Simulation summary

We ran WC on Hf4TiCr (space group Amm2) and found that its density of states within about 0.2 eV of the Fermi level is 1.298 states/eV per atom.
When Ta₂NbWC₂ (space group P3m1) is calculated with HISS, the density of states within about 0.2 eV of the Fermi level is 0.237 states/eV per atom.
When GeSnO (space group P3m1) is calculated with vdW-DF3-opt2, the density of states within about 0.2 eV of the Fermi level is 0.586 states/eV per atom and the mean Fermi velocity is 5.936 10⁵ m/s.
When CaPb₂ (space group R3̄m) is calculated with AM05, the density of states within about 0.2 eV of the Fermi level is 0.235 states/eV per atom and the mean Fermi velocity is 5.092 10⁵ m/s.
We ran HSE on Au₂In₂PbSb (space group R3m) and found that its density of states within about 0.2 eV of the Fermi level is 0.302 states/eV per atom.
When zinc-blende CoN (-1% biaxial strain in the (110) plane) is calculated with rSCAN, the density of states within about 0.2 eV of the Fermi level is 0.713 states/eV per atom and the mean Fermi velocity is 4.981 10⁵ m/s.
When the (110) facet of MgNi₂Al (space group P4/mmm) (6.1 Å film) is calculated with HSE, the density of states within about 0.2 eV of the Fermi level is 0.436 states/eV per atom.
We ran r²SCAN on Nb₃C₂ (space group R3̄c) (on the lattice of Zr3C2) and found that its density of states within about 0.2 eV of the Fermi level is 0.625 states/eV per atom.
We ran r²SCAN+D3(BJ)-ATM on the (110) facet of TiAu₃Zn₂ (space group P4/mmm) (4.3 Å film) and found that its density of states within about 0.2 eV of the Fermi level is 0.502 states/eV per atom, its spin polarisation near the Fermi level is 8.37 % and its largest spin moment on one atom is 1.226 μB.
We ran GAM on Zr₆NiSn₂ (space group P6̄2m) (on the lattice of Zr6NiGa2) and found that its density of states within about 0.2 eV of the Fermi level is 0.804 states/eV per atom.
When the (110) facet of BaAu₂InSn (space group P4/nmm) (4.9 Å film) is calculated with HSE, the density of states within about 0.2 eV of the Fermi level is 0.484 states/eV per atom.
We ran HSE on L12 CrPt3 (space group Pm-3m) (+1.5% biaxial strain in the (110) plane) and found that its density of states within about 0.2 eV of the Fermi level is 0.641 states/eV per atom, its spin polarisation near the Fermi level is 21.90 %, its largest spin moment on one atom is 3.405 μB, its energy relative to the unstrained cell is -16.88 meV/atom and its mean in-plane stress, positive in tension is 4.295 GPa. When unstrained CrPt3 (Pm-3m) is measured, the ordered moment is 2.22 μB (for Cr, 300 K, ordered alloy).
When the (112̄0) facet of Co₃CuAl₂ (space group P3m1) (5.2 Å film) is calculated with GGA-PBEsol, the density of states within about 0.2 eV of the Fermi level is 0.969 states/eV per atom, the spin polarisation near the Fermi level is -54.64 % and the largest spin moment on one atom is 1.489 μB.
When TiTa₂Al₂ (space group P4/mbm) is calculated with r²SCAN+SOC, the density of states within about 0.2 eV of the Fermi level is 0.590 states/eV per atom.
When PdAg (space group Fd3̄m) is calculated with GGA-PBEsol, the density of states within about 0.2 eV of the Fermi level is 0.563 states/eV per atom.
We ran HSE on Nb2TaRh (space group P4/mmm) and found that its density of states within about 0.2 eV of the Fermi level is 0.702 states/eV per atom, its mean Fermi velocity is 4.415 10⁵ m/s, its shear modulus (Hill average) is 48.00 GPa, its Young's modulus (Hill average) is 134.2 GPa, its elastic constant C11 is 267.9 GPa and its elastic constant C12 is 242.7 GPa.
We ran HISS on the (101̄0) facet of Mg₃La₃Ir₂Au (space group P6̄2m) (13.1 Å film) and found that its density of states within about 0.2 eV of the Fermi level is 0.471 states/eV per atom.
When MnAu₂ (space group Immm) (on the lattice of MnPt2) is calculated with TPSS, the density of states within about 0.2 eV of the Fermi level is 0.428 states/eV per atom, the mean Fermi velocity is 6.367 10⁵ m/s, the spin polarisation near the Fermi level is -35.99 % and the largest spin moment on one atom is 3.754 μB. Experiment gives unstrained MnAu2 (I4/mmm) an ordered moment of 3.6 μB (powder, for Mn, 0 K, neutron diffraction).
We ran GGA-PBEsol on the (110) facet of RhInBi (space group F4̄3m) (11.4 Å film) (remark: doubtful) and found that its density of states within about 0.2 eV of the Fermi level is 0.505 states/eV per atom.
When the (110) surface of Cs2TaBr6 (space group Fm-3m) (3.8 Å film) is calculated with r²SCAN, the density of states within about 0.2 eV of the Fermi level is 1.493 states/eV per atom.
We ran HSE on the (100) surface of MgHf2Ni2 (space group P4/mbm) (7.2 Å film) and found that its density of states within about 0.2 eV of the Fermi level is 0.507 states/eV per atom.
When Y₂ScAg₃ (space group P4/mmm) (on the lattice of Y2ScCu3) is calculated with WC, the density of states within about 0.2 eV of the Fermi level is 0.708 states/eV per atom.
When the (100) facet of La₄Sn₂O (space group I4/mmm) (4.8 Å film) is calculated with HSE12s, the density of states within about 0.2 eV of the Fermi level is 1.022 states/eV per atom.
We ran GGA-PBEsol on TiV2MoN4 (space group P3m1) and found that its density of states within about 0.2 eV of the Fermi level is 0.505 states/eV per atom, its shear modulus (Hill average) is 234.3 GPa, its Young's modulus (Hill average) is 572.1 GPa, its elastic constant C11 is 587.0 GPa, its elastic constant C12 is 198.7 GPa and its elastic constant C13 is 177.2 GPa.